{"compound": "Na4ScNp3N8", "space_group": "C2/m", "method": "r²SCAN", "⟨q_Bader⟩(Na) [e]": 0.84, "⟨q_Bader⟩(Sc) [e]": 1.93, "⟨q_Bader⟩(Np) [e]": 2.26, "⟨q_Bader⟩(N) [e]": -1.51}
{"compound": "C13H19N3O2", "space_group": "P21", "method": "r²SCAN+rVV10", "nitrogen 2p occupation number per atom": 3.2, "occupied N 2p band center relative to the valence band maximum [eV]": -4.20}
{"compound": "Mg3CrN3", "space_group": "P63/mmc", "method": "r²SCAN", "volume [Å³/atom]": 13}
{"compound": "Sc3RuRh2Ga3", "space_group": "P-62m", "system": "ruthenium-99 Mössbauer spectra", "method": "r²SCAN", "Ru IS vs. Ru metal [mm/s]": -0.34, "eQV_zz(Ru) [mm/s]": 0.56, "principal component of the electric field gradient at the ruthenium site [×10²¹ V/m²]": 7.18, "quadrupole asymmetry parameter for ruthenium": 0.00}
{"compound": "IrPS", "space_group": "P213", "system": "Cl replacing S (Cl_S), at the chemical potential limit most favorable to the defect", "method": "r²SCAN with HSE06 band edges", "remark": "further charges may be stable", "defect formation energy of the +1 charge state for EF at the valence band edge [eV]": 0.01, "defect formation energy of the 0 charge state for EF at the valence band edge [eV]": 2.17}
{"compound": "ordered GeS1.5Se0.5", "space_group": "Cm", "method": "optB88-vdW", "remark": "doubtful: it includes the strain energy of another functional's geometry", "formation energy [eV per atom]": -0.3}
{"compound": "Cs3TaTe2S2", "space_group": "Pnma", "method": "r²SCAN+rVV10", "B0 [GPa]": 15}
{"compound": "Li2ZnSiO4", "space_group": "Pmn21", "method": "r²SCAN", "barrier height for polarisation switching, upper bound [meV/atom]": 166, "upper limit on the depth of the polar energy well [meV/atom]": 166, "total-energy difference E(nonpolar reference) − E(polar) [meV/atom]": 166}
{"compound": "MnCo4Ga3", "space_group": "R-3m", "method": "r²SCAN", "elastic stiffness constant C11 [GPa]": 306, "elastic stiffness constant C12 [GPa]": 103, "elastic stiffness constant C13 [GPa]": 84.3, "elastic stiffness constant C33 [GPa]": 357, "elastic stiffness constant C44 [GPa]": 66.6, "elastic stiffness constant C14 [GPa]": -44.2}
{"compound": "Ba4Ir3O10", "space_group": "Cmce", "method": "r²SCAN", "√⟨u_a²⟩ of Ba at 298 K [Å]": 0.086, "rms vibrational amplitude of Ba in the b direction at 298 K [Å]": 0.078, "root mean square atomic displacement (Ba, ∥ c, 298 K) [Å]": 0.097, "√⟨u_a²⟩ of Ir at 298 K [Å]": 0.062, "rms vibrational amplitude of Ir in the b direction at 298 K [Å]": 0.061, "root mean square atomic displacement (Ir, ∥ c, 298 K) [Å]": 0.059}
{"compound": "K3NdY2Se6", "space_group": "C2/m", "method": "r²SCAN+rVV10", "remark": "4f levels left out", "energy above hull (E_hull) [meV/atom]": 3, "density ρ [g cm⁻³]": 4.33}
{"compound": "Co2O(PO4)", "space_group": "C2/c", "system": "evaluated at temperature T = 600 K", "method": "r²SCAN+U", "frequency at which the normalised accumulated lattice thermal conductivity for 100 nm crystallites reaches 50% [cm⁻¹]": 100, "frequency at which the normalised accumulated lattice thermal conductivity for 100 nm crystallites reaches 90% [cm⁻¹]": 315}
{"compound": "alpha-Si3N4", "system": "interstitial Al atom (Al_i)", "method": "r²SCAN with HSE06 band edges", "charge-state transition level (-2/-3) referenced to the VBM [eV]": 5.39, "charge-state transition level (-2/-3) under the CBM [eV]": 0.75}
{"compound": "CaPd3Al5", "space_group": "Cmcm", "method": "r²SCAN", "reflectance at 450 nm [%]": 39, "reflectance at 550 nm [%]": 59, "reflectance at 633 nm [%]": 70, "reflectance at 650 nm [%]": 71}
{"compound": "Rb2Zn3PtF12", "space_group": "R-3m", "method": "r²SCAN shifted to the HSE06 gap", "refractive index extrapolated to infinite wavelength": 1.52, "high-frequency dielectric constant": 2.30, "RI at 589 nm": 1.53, "long-wavelength birefringence": 0.002, "Δn at 589 nm": 0.001, "Abbe number": 44}
{"compound": "hexagonal Ti2GaC(0001) deposited on rhombohedral InF3(0001)", "method": "r²SCAN+rVV10", "remark": "this method failed a lab check: work of separation", "work of separation [J/m^2]": 5.50}
{"compound": "chalcopyrite MgSiAs2", "method": "r²SCAN+rVV10", "frequency of the lowest Γ-point optical mode [cm⁻¹]": 83, "highest optical phonon frequency for q → 0 including the nonanalytic term [cm⁻¹]": 418, "mean polar phonon frequency [cm⁻¹]": 314}
{"compound": "AgSnSeF", "space_group": "P4/nmm", "method": "AM05", "calculated direct band gap [eV]": 1.278}
{"compound": "MgO", "space_group": "Fm-3m", "system": "C on O's site", "method": "r²SCAN with HSE06 band edges", "luminescence band width at 300 K for capture of a hole by the defect with charge -1 [eV]": 0.71}
{"compound": "Ta2Ni3S8", "space_group": "Pbam", "system": "S 2p3/2 core level", "method": "HSE", "VBM-referenced binding energy (BE) [eV]": 160.57}
{"compound": "K2NpHfO6", "space_group": "Fm-3m", "method": "r²SCAN shifted to the HSE06 gap", "direct optical absorption onset E_onset at 10 μm⁻¹ [eV]": 4.33, "absorption coefficient at 589 nm from direct transitions [per μm]": 0.00, "ideal solar cell efficiency η (thickness L = 0.5 μm, direct absorption) [%]": 0.0}
{"compound": "D022-Mn3Ga", "space_group": "I4/mmm", "system": "-1% uniaxial strain along [001]", "method": "WC", "electronic density of states near the Fermi level (within about 0.2 eV) [states/eV per atom]": 0.777, "average vF [10⁵ m/s]": 2.881, "spin polarisation near the Fermi level [%]": -54.92, "maximum local spin moment [μB]": 2.974, "experiment": "unstrained Mn3Ga (I4/mmm): ordered moment = 2 μB (powder, for Mn, neutron diffraction)"}
{"compound": "Ti3NbZn8", "space_group": "P3m1", "method": "r²SCAN", "elastic stiffness constant C11 [GPa]": 235, "elastic stiffness constant C12 [GPa]": 71.5, "elastic stiffness constant C13 [GPa]": 72.9, "elastic stiffness constant C33 [GPa]": 236, "elastic stiffness constant C44 [GPa]": 77.8, "elastic stiffness constant C14 [GPa]": -3.3}
{"compound": "RhPtCu6", "space_group": "P4/mmm", "method": "r²SCAN", "DOS(EF) (with SOC) [per eV per atom]": 0.67, "cohesive energy including spin-orbit coupling [eV per atom]": 4.27}
{"compound": "KLi4NbO5", "space_group": "P-1", "system": "Mg on Li's site, site 2i at 0.16 -0.0 0.38, in the growth that favours it most", "method": "r²SCAN with HSE06 band edges", "remark": "further charges may be stable", "defect formation energy of the +1 charge state for EF at the valence band edge [eV]": -2.90, "defect formation energy of the 0 charge state for EF at the valence band edge [eV]": 1.76}
{"compound": "LaZn2Sb2", "space_group": "Cmcm", "method": "r²SCAN", "formation energy [eV per atom]": -0.6}
{"compound": "CH3NH3SnCl3", "space_group": "Pm", "method": "HSE", "calculated Eg^dir [eV]": 2.78, "bandgap calculated with spin–orbit coupling (SOC) [eV]": 2.58, "calculated min. direct gap (incl. SOC) [eV]": 2.61}
{"compound": "CsRbCuBr4", "space_group": "P21/m", "method": "r²SCAN+rVV10", "energy above hull (E_hull) [meV/atom]": 21, "atomisation energy per atom [eV per atom]": 3.01, "density ρ [g cm⁻³]": 4.15}
{"compound": "PbGe8Si3", "space_group": "P3m1", "method": "optB88-vdW", "volume [Å³/atom]": 25}
{"compound": "Sc6InBi", "space_group": "P4/mmm", "method": "r²SCAN", "volume scaling exponent of the magnetic moment": 0.38, "bulk modulus of elasticity [GPa]": 64.1}
{"compound": "Al2SiTe", "space_group": "I-42d", "method": "r²SCAN+rVV10", "VB1–VB2 splitting [eV]": 0.00}
{"compound": "Hf2Pd", "space_group": "I4/mmm", "method": "r²SCAN", "ρa(300 K) [μΩ cm]": 16, "ρc(300 K) [μΩ cm]": 19}